Computed values

Q: What does r2SCAN meta-GGA give for Sc₅AgIn₄ (P4/mmm)?
A: The shear modulus is 32.8 GPa, the tensile modulus is 85.7 GPa, the Poisson ratio (ν) is 0.31, the volumetric mass density is 6.01 g/cm3, the hydrostatic bulk modulus is 73.7 GPa and the universal anisotropy index A^U is 3.0.

Task: estimate the r2SCAN meta-GGA result for BiInHf₂O₈ (P2).
Answer: shear modulus 65 GPa and tensile modulus 171 GPa

Task: estimate the r2SCAN meta-GGA result for Cs₃PtH₅ (P4/mbm).
Answer: shear modulus 5.2 GPa, tensile modulus 14.0 GPa, Poisson ratio (ν) 0.34, volumetric mass density 4.80 g/cm3, hydrostatic bulk modulus 14.1 GPa and universal anisotropy index A^U 1.9

Task: estimate the r2SCAN meta-GGA result for La₂Au₃Zn₄Al (P4̄m2).
Answer: shear modulus 22.1 GPa, tensile modulus 61.4 GPa, Poisson ratio (ν) 0.39, volumetric mass density 9.40 g/cm3, hydrostatic bulk modulus 91.0 GPa and universal anisotropy index A^U 1.0

Task: estimate the r2SCAN meta-GGA result for Ra₄Al₂O₇ (P2₁/c).
Answer: shear modulus 29 GPa and tensile modulus 75 GPa

As measured, LiF (Fm-3m) has a shear modulus of 49.1 GPa (298 K, ultrasonic pulse superposition), a Young's modulus of 116 GPa (cubic, polycrystal, 293 K, isotropic average from single-crystal data), a Poisson's ratio of 0.214, a density of 2.635 g/cm³ (cubic, 293 K) and a bulk modulus of 67.1 GPa (NaCl structure, 298 K, adiabatic).
Task: estimate the r2SCAN meta-GGA result for lithium fluoride.
Answer: shear modulus 57.8 GPa, tensile modulus 139 GPa, Poisson ratio (ν) 0.20, volumetric mass density 2.71 g/cm3, hydrostatic bulk modulus 77.6 GPa and universal anisotropy index A^U 0.17

Q: What does r2SCAN+U give for Mn₂WO₅ (C2/c)?
A: The shear modulus is 49.8 GPa, the tensile modulus is 134 GPa, the Poisson ratio (ν) is 0.35, the volumetric mass density is 6.54 g/cm3, the hydrostatic bulk modulus is 147 GPa and the universal anisotropy index A^U is 0.74.

Task: estimate the r2SCAN+rVV10 result for Ta₈Nb₈InSe₇ (P4mm).
Answer: shear modulus 61 GPa and tensile modulus 154 GPa

Q: What does r2SCAN+U give for Ti₃VO₈ (C222)?
A: The shear modulus is 52 GPa.

Q: What does r2SCAN meta-GGA give for LiCuMn3Se4 (P-42m)?
A: The shear modulus is 16 GPa and the tensile modulus is 44 GPa.

Q: What does r2SCAN meta-GGA give for YGa2 (I41/amd)?
A: The shear modulus is 56 GPa and the tensile modulus is 138 GPa.

Task: estimate the r2SCAN meta-GGA result for TaCoRhZn (F4̄3m).
Answer: shear modulus 82.4 GPa, tensile modulus 219 GPa, Poisson ratio (ν) 0.33, volumetric mass density 12.2 g/cm3, hydrostatic bulk modulus 214 GPa and universal anisotropy index A^U 1.0

Task: estimate the DFT (PBEsol) result for NiPd3Cu2 (P-3m1).
Answer: shear modulus 37 GPa and tensile modulus 105 GPa

Task: estimate the r2SCAN meta-GGA result for CrMnRu₄ (Amm2).
Answer: shear modulus 126 GPa, tensile modulus 319 GPa, Poisson ratio (ν) 0.27, volumetric mass density 10.6 g/cm3, hydrostatic bulk modulus 229 GPa and universal anisotropy index A^U 0.11

Experiment gives YbSi2 (phase not stated) a density of 7.54 g/cm³ (X-ray density).
Task: estimate the r2SCAN meta-GGA result for α-ThSi2-type ytterbium disilicide.
Answer: shear modulus 41.9 GPa, tensile modulus 105 GPa, Poisson ratio (ν) 0.25, volumetric mass density 6.75 g/cm3, hydrostatic bulk modulus 62.0 GPa and universal anisotropy index A^U 0.73

Q: What does r2SCAN+rVV10 give for Hf₂NiAs (P2₁/m)?
A: The shear modulus is 94 GPa and the tensile modulus is 238 GPa.